Computed values

MS2 gives NbTa [Cmmm] a density of electronic states g(E) within roughly 0.2 eV on either side of the Fermi level of 1.410 states/eV per atom and a Fermi velocity averaged over the Fermi surface of 5.362 10⁵ m/s.
DFT (r2SCAN) gives Cu₃Sr [P6₃/mmc] a 4d-projected local density of states at the Fermi level per eV per strontium atom of 0.49 and a 3d-projected local density of states at the Fermi level per eV per copper atom of 0.093.
DFT (r2SCAN) predicts that CeSeS [Immm] has a ΔH_f of -2.02 eV/atom.
DFT (r2SCAN) gives Pd₃ScSr₂Sb₄ [P4̄m2] a volume of 24.5 Å3/atom.
r2SCAN+rVV10 predicts that SnLa₂Sb [Cmcm] has an imaginary part of the interband dielectric function at 0.5 eV of 19, an imaginary part of the interband dielectric function at 0.75 eV of 15, an imaginary part of the interband dielectric function at 1 eV of 17, an imaginary part of the interband dielectric function at 1.25 eV of 12, an imaginary part of the interband dielectric function at 1.5 eV of 9.8 and an imaginary part of the interband dielectric function at 2 eV of 13.
DFT (r2SCAN) predicts that AuZrHfC [R3m] has a ρλ along the worst axis of 36.1 ×10⁻¹⁶ Ω m² and a transport spin polarization P_t of -51 %.
r2SCAN+rVV10 predicts that alpha-UO₄H₂ (300 K) has a frequency at 50% cumulative lattice thermal conductivity of 54 cm⁻¹.
PET-MAD-S 1.6 (machine-learned potential) predicts that In₂ZnLa₃ [P4/mmm] ((001) in-plane biaxial strain of +2.25%) (remark: without LO-TO splitting) has a highest-frequency Γ mode without LO–TO splitting of 112 cm⁻¹.
r2SCAN+rVV10 predicts that AlAsS4 [I222] has an elastic modulus c11 of 126 GPa, an elastic modulus c12 of 0.2 GPa, an elastic modulus c13 of 7.3 GPa, an elastic modulus c22 of 12.6 GPa, an elastic modulus c23 of 10.8 GPa and an elastic modulus c33 of 14.4 GPa.
DFT (r2SCAN) gives Bi₃Ag₂NaS₆ [C2/m] a ΔE_hull of 11 meV/atom, a cohesive energy per atom of 3.11 eV/atom, a mass density of 6.43 g/cm3 and a ΔH_f (incl. SOC) of -0.411 eV/atom.
mBEEF gives orthorhombic PtGe ((001) in-plane biaxial strain of +3%) a volume of 16.4 Å3/atom. In experiments on unstrained PtGe (Pnma), the volume is 16.14 Å³/atom (diffraction).
DFT (r2SCAN) gives the (10-10) surface of Y6FeBi2 [P-62m] a surface formation energy of 0.83 J/m2.
DFT (r2SCAN) gives InIr₂Ti₂ [P4/mbm] a ρλ along the worst axis of 16.9 ×10⁻¹⁶ Ω m².
DFT (r2SCAN) gives the (001) surface of Rb2BiMoO4(PO4) [Ibca] (ending in 2 O over Mo) a surface formation energy of 0.19 J/m2.
MS0 predicts that the HgLiRbF₆(112̄0) surface [P312] (10.8 Å thick) has a surface EA of 7.67 eV.
DFT (r2SCAN) gives Sc2AuZn3 [Pmm2] a D(E_F) of 0.50 per eV per atom.